Calculated properties

compound & space group & system & functional & E$_f$ [eV atom⁻¹] & lab value \\
\hline
ZrSb(PO4)3 & R3c & - & r²SCAN & -2.48 & - \\
YTh$_2$ intermetallic & P$\bar{3}$m1 & - & r2SCAN+D4 & 0.05 & - \\
hafnium telluride (HfTe$_4$) & P4/mcc & - & rev-vdW-DF2 & -0.49 & - \\
CdSSe$_4$Zn$_4$ & Imm2 & - & r²SCAN & -0.85 & - \\
La$_6$CuAg$_5$ intermetallic & Cmmm & - & r²SCAN & -0.23 & - \\
zinc indium sulfide (Zn$_2$In$_2$S$_5$) & R3m & - & r2SCAN+rVV10 & -0.78 & - \\
Cl$_2$IK$_3$ & P$\bar{3}$m1 & - & r2SCAN+rVV10 & -2.07 & - \\
Mg4CoCu3 & P4/mmm & - & PET-OMat-S (machine-learned potential) & -0.02 & - \\
ErAG (erbium aluminum garnet) & - & - & SCAN & -3.63 & - \\
magnesium iridium germanide (Mg$_2$IrGe$_2$) & C2/m & - & r²SCAN & -0.40 & - \\
Ti$_2$Cu$_4$GaAl intermetallic & P4/mmm & - & r²SCAN & -0.30 & - \\
strontium neptunium oxide (SrNpO$_3$) & Imma & - & r2SCAN+U & -3.42 & - \\
CaCu$_2$Ga intermetallic & R$\bar{3}$m & - & HSE06 & -0.28 & - \\
potassium fluoride (KF) & P6$_3$/mmc & - & r²SCAN & -2.90 & KF (Fm-3m): formation enthalpy = -567 kJ/mol (298.15 K, National Bureau of Standards evaluated thermochemical data) \\
quadruple perovskite CaCr$_4$Cu$_3$O$_{12}$ & - & - & r2SCAN+U & -1.88 & - \\
CaCuMgSe$_4$V & P1 & - & r²SCAN & -1.25 & - \\
strontium aluminum gallium sulfide (Sr$_2$Al$_3$Ga$_5$S$_{14}$) & P1 & - & PBEsol & -1.07 & - \\
aluminum vanadium oxide (Al$_2$V$_4$O$_9$) & P$\bar{3}$c1 & - & r²SCAN & -2.84 & - \\
Ga$_2$Ge$_2$O$_7$ & P2$_1$/c & - & r²SCAN & -1.89 & - \\
dinickel boride (Ni$_2$B) & P6$_3$/mmc & - & RPA@r2SCAN & 0.00 & Ni2B (tetragonal, I4/mcm): formation enthalpy = -0.22 eV/atom (298 K) \\
LaPt intermetallic & Cmcm & - & BEEF-vdW, with its ensemble's spread & -1.20 & formation enthalpy = -199 kJ/mol, or -1.03 eV/atom (298 K, high temperature calorimetry) \\
thallium lutetium copper sulfide (TlLu$_2$CuS$_4$) & Cmcm & - & r²SCAN & -1.62 & - \\
Hf$_2$Si$_{0.5}$Ga$_{0.5}$ & I4/mcm & statistically disordered mixed crystal & r²SCAN & -0.63 & - \\
BaSe2O5 & C2/c & - & r2SCAN+rVV10 & -1.59 & - \\